OsCuCl<sub>6</sub> in C2/m, no. 12 was studied in r2SCAN+U+rVV10, where its occupation n_3d per Cu atom equals 9.3, its VBM-referenced center of mass of the occupied Cu 3d partial DOS equals -4.53 eV, its occupation n_5d per Os atom equals 6.1, its VBM-referenced center of mass of the occupied Os 5d partial DOS equals -3.10 eV, its occupation n_3p per Cl atom equals 5.3 and its VBM-referenced center of mass of the occupied Cl 3p partial DOS equals -3.27 eV.
In3GaAl2Sb6 in P3m1 was studied in DFT-PBEsol, where its E<sub>f</sub> equals -0.07 eV atom⁻¹.
Within DFT-r2SCAN, K2NiF4-type Ca2SiO4 in I4/mmm is found to have a phonon contribution to the Helmholtz free energy (T = 50 K) of 75 meV per atom, a phonon contribution to the Helmholtz free energy (T = 100 K) of 74 meV per atom, a phonon contribution to the Helmholtz free energy (T = 200 K) of 69 meV per atom, a phonon contribution to the Helmholtz free energy (T = 298 K) of 56 meV per atom, a phonon contribution to the Helmholtz free energy (T = 600 K) of -17 meV per atom and a phonon contribution to the Helmholtz free energy (T = 1000 K) of -168 meV per atom.
Within DFT-r2SCAN, Zn<sub>7</sub>Ir<sub>5</sub>Ca in Imm2, no. 44 is found to have an absorptive part of the interband relative permittivity at 0.5 eV of 78, an absorptive part of the interband relative permittivity at 0.75 eV of 69, an absorptive part of the interband relative permittivity at 1 eV of 42, an absorptive part of the interband relative permittivity at 1.25 eV of 30, an absorptive part of the interband relative permittivity at 1.5 eV of 26 and an absorptive part of the interband relative permittivity at 2 eV of 20.
Within r2SCAN+rVV10, Si<sub>2</sub>PoSe<sub>3</sub> in Cm, no. 8 is found to have a hull distance of 77 meV per atom, an atomisation energy per atom of 3.67 eV atom⁻¹, a mass per unit volume of 4.53 g/cm³ and a heat of formation with spin-orbit effects included of -0.281 eV atom⁻¹.
Within r2SCAN with spin–orbit coupling, beta-hafnium nitride bromide is found to have a spin splitting of the valence band of 0.00 meV, a coefficient α of the SOC-induced valence-band spin splitting of 0.00 eV Å, a conduction-electron spin splitting of 0.00 meV and a spin-splitting coefficient α for conduction electrons of 0.00 eV Å.
Within DFT-PBEsol, ZrPdAs<sub>2</sub> (1 0 0) in P4/nmm, no. 129 (9.7 Å thick) is found to have a density of states N(E) averaged over approximately E<sub>F</sub> ± 0.2 eV of 0.642 states/eV per atom.
Within DFT-r2SCAN, zircon-type gadolinium orthovanadate is found to have an average atomic volume at 300 K of 13.84 Å³/atom, a mass density at 300 K of 5.44 g/cm³ and a static-lattice bulk modulus of 132 GPa. Experiment gives it a volume of 13.63 Å³/atom (diffraction), a density of 5.47 g/cm³ (single crystal) and a bulk modulus of 114.6 GPa (powder, ultrasonic measurements).
Within r2SCAN+rVV10, a-Hf<sub>0.54</sub>Zr<sub>0.27</sub>Y<sub>0.1</sub>Si<sub>0.09</sub>O<sub>1.95</sub> (remark: a learned potential made the glass; this method failed its lab check; its conductivities tend to be low) is found to have a thermal conductivity at 600 K from Allen-Feldman theory of 0.988 W m⁻¹ K⁻¹.
Within DD-RSH-CAM, the point defect F<sub>Te</sub> in Y<sub>2</sub>TeSe<sub>2</sub> in Immm, no. 71 is found to have a (+/0) donor level above the valence band of 2.39 eV and a donor ionization energy (+/0) of 0.03 eV.
CsPrS2 in P63/mmc was studied in r2SCAN+rVV10 (remark: without LO-TO splitting), where its highest Γ-point phonon frequency equals 278 cm^-1.
Within DFT-r2SCAN, BiGa2SbO8 in Cmmm is found to have a rigidity modulus of 96.1 GPa, a Young's modulus of 248 GPa, a transverse contraction ratio of 0.29, a mass per unit volume of 7.37 g/cm³, a bulk modulus B of 191 GPa and a universal anisotropic index of 1.5.